Simulation summary

* AlNbPt2 (space group No. 123): DFT-HSE06 volume 15.1 Å³/atom
* BeHg2Zn2Se5 (space group No. 119): PET-OMAD-S (machine-learned potential) volume 23.5 Å³/atom
* CuPtSbS2 (space group No. 36): DFT-r2SCAN volume 19.1 Å³/atom
* SiSe2 (space group No. 122), at 6 GPa: DFT-HSE06 volume 22.2 Å³/atom; vs lab value: SiSe2 (Ibam) at ambient pressure: volume 28.28 Å³/atom (diffraction)
* CaAg2In (space group No. 139): MACE-MPA-0 (machine-learned potential) volume 22.1 Å³/atom
* Ba5Sr4Ca3 (space group P-1): DFT-r2SCAN volume 57.4 Å³/atom
* MgAlB4 (space group No. 71): DFT-r2SCAN volume 8.9 Å³/atom
* wurtzite-stannite Cu2ZnSnS4, +2.4% biaxial strain in the (010) plane: DFT-HSE06 volume 20.8 Å³/atom; vs lab value: unstrained Cu2ZnSnS4 (I-4): volume 20.02 Å³/atom (293 K, diffraction)
* Mg2ZnSb2 (space group No. 72): DFT-r2SCAN volume 23.9 Å³/atom
* AlPS2TeSe (space group No. 1): PET-OMAD-S (machine-learned potential) volume 25.4 Å³/atom
* W2MoAl (space group P42/mmc): DFT-r2SCAN volume 15.3 Å³/atom
* PbYCuSe2S (space group No. 63): DFT-r2SCAN volume 23.1 Å³/atom